DFT results

Calculations on magnesium germanium nitride in P3m1 with DFT-PBEsol yield a wavenumber of the lowest-lying optical phonon at the Brillouin zone centre (negative if imaginary) of 153.9 cm⁻¹, an average lattice thermal conductivity at 300 K of 55.25 W/(m·K), a 300 K lattice thermal conductivity (LTC) transverse to the c axis of 62.95 W/(m·K), a lattice thermal conductivity parallel to c (300 K) of 39.86 W/(m·K) and a Tr(κL)/3 at 300 K with zero isotopic mass variance of 61.72 W/(m·K).
Calculations on CdI2-type manganese diiodide with r2SCAN+U+rVV10 yield a net magnetic moment per magnetic atom with unconstrained spin directions of 0.00 μ_B.
Calculations on NaPdIn2 in P4/mmm with DFT-r2SCAN yield a calculated density of 6.79 g/cm³, a formation energy with respect to competing phases of 60 meV atom⁻¹, an E_coh of 2.87 eV atom⁻¹ and a density of states at the Fermi level of 0.36 per eV per atom.
Calculations on ZrWC2 in P-6m2 with DFT-r2SCAN yield a mean density of states in a window of roughly ±0.2 eV centred on EF of 0.148 states/eV per atom, a directionally averaged bare plasma frequency of 3.407 eV, an intraband plasma energy for polarisation parallel to the basal plane of 2.860 eV, an intraband plasma frequency ωp (E ∥ c) of 4.297 eV, a (ρλ)_avg over directions of 26.67 10⁻¹⁶ Ω m² and an in-plane ρ0 × λ (⊥ c) of 37.92 10⁻¹⁶ Ω m².
Calculations on hexagonal close-packed lutecium with DFT-PBE yield a wavenumber of the lowest-lying optical phonon at the Brillouin zone centre (negative if imaginary) of 68.97 cm⁻¹.
As measured, CdSe (F-43m) has a Young's modulus of 53 GPa (film, on GaSb (211)B substrate, nanoindentation). As measured, CdSe (P63mc) has a shear modulus of 15.29 GPa (polycrystal, 295 K, from pulse-echo speeds of sound) and a Poisson's ratio of 0.37. Calculations on zinc-blende CdSe in F-43m with PET-OMAD-S (machine-learned potential) yield a shear modulus (VRH average) of 14.72 GPa, a VRH Young's modulus of 40.31 GPa, an elastic stiffness coefficient c11 of 62.38 GPa, an elastic stiffness coefficient c12 of 45.65 GPa, an elastic stiffness coefficient c44 of 21.49 GPa and a Poisson's ratio (Voigt–Reuss–Hill average) of 0.369.
With r2SCAN+rVV10, we obtain for Ag2FeGaS4 in I-4 a total magnetic moment per atom of 0.00 μ_B/atom.
With DD-r2SCANH with spin-orbit coupling, we obtain for Tl3MoO3F3 in R3 an offset of the lowest direct gap above the band gap computed with DD-r²SCANH of 0.13 eV.
With DFT-r2SCAN, we obtain for NaFe2As2 in I4/mmm a calculated density of 4.87 g/cm³, a formation energy with respect to competing phases of -15 meV atom⁻¹, an E_coh of 3.53 eV atom⁻¹ and a density of states at the Fermi level of 0.14 per eV per atom.
In the lab, NbBr5 (orthorhombic) shows a density of 4.36 g/cm³ (directly measured density). With r2SCAN+rVV10, we obtain for niobium(V) bromide in P-1 a calculated density of 4.45 g/cm³, a formation energy with respect to competing phases of -106 meV atom⁻¹ and an E_coh of 3.37 eV atom⁻¹.
Calculations on BTON in Pmc2_1 with DFT-PBEsol yield a total magnetic moment per atom of 0.00 μ_B/atom.
Calculations on BeZnSe2 in R3m (+1.5% (0001) biaxial strain) with PET-OMAD-S (machine-learned potential) yield an average lattice thermal conductivity at 300 K of 21.08 W/(m·K), a 300 K lattice thermal conductivity (LTC) transverse to the c axis of 22.78 W/(m·K), a lattice thermal conductivity parallel to c (300 K) of 17.66 W/(m·K) and a Tr(κL)/3 at 300 K with zero isotopic mass variance of 23.03 W/(m·K).
Calculations on AgZn2GaTe4 in Pmn2_1 with r2SCAN+rVV10 yield an effective mass of electrons of 0.12 m_0.
Experimentally, AlP (F-43m) has a smallest direct gap of 3.6 eV (cubic, 4.2 K, at Γ point) and a density of 2.4 g/cm³ (cubic, 300 K). With HSEsol, we obtain for zinc-blende AlP in F-43m a calculated minimum direct energy gap of 4.19 eV, a calculated density of 2.37 g/cm³ and a formation energy with respect to competing phases of -523 meV atom⁻¹.
With B3LYP-D3(BJ), we obtain for B(C(F)(C(F)(F)F)C(F)(F)F)2Cl, 100 °C a transition-structure energy on the oxide substrate of 0.16 eV and a ΔEr on the oxide surface of -0.86 eV.
Calculations on MoB2O6 in Cm with r2SCAN+rVV10 yield a formation energy from the elements of -2.28 eV atom⁻¹.
With DFT-r2SCAN, we obtain for Cr3AlB2 in Pmmn a volume of 9.9 A^3/atom.
Calculations on TlHgO2Cl in C2/m with DFT-HSE06 yield a volume of 20.7 A^3/atom.
Calculations on Ba3Fe2O5Br2 in I2_13 with r2SCAN+U+rVV10 yield a calculated density of 4.98 g/cm³.
Calculations on PdSiGe in I-4m2 with DFT-r2SCAN yield a mean density of states in a window of roughly ±0.2 eV centred on EF of 0.505 states/eV per atom, a mean magnitude of the group velocity on the Fermi surface of 7.646 10⁵ m/s, a shear modulus (VRH average) of 6.81 GPa, a VRH Young's modulus of 20.02 GPa, an elastic stiffness coefficient c11 of 137.2 GPa and an elastic stiffness coefficient c12 of 105.0 GPa.
With PET-OMAD-S (machine-learned potential), we obtain for Ga2AsN in P-4m2 a volume of 16.4 A^3/atom.
As measured, TiSi (Pnma) has a Young's modulus of 214.84 GPa. Calculations on titanium monosilicide in Cmmm with DFT-r2SCAN yield an elastic shear modulus of 52 GPa and a Young's modulus of 138 GPa.
Calculations on Fe3Al2Si4 in Cmcm with DFT-r2SCAN yield a calculated density of 5.06 g/cm³, a formation energy with respect to competing phases of 26 meV atom⁻¹, an E_coh of 4.68 eV atom⁻¹ and a density of states at the Fermi level of 0.167 per eV per atom.
In experiments on MnO(OH) (P21/c), the density is 4.3 g/cm³ (monoclinic, 298 K). With r2SCAN+U, we obtain for gamma-MnO(OH) in P21/c a calculated density of 4.36 g/cm³ and a formation energy with respect to competing phases of 22 meV atom⁻¹.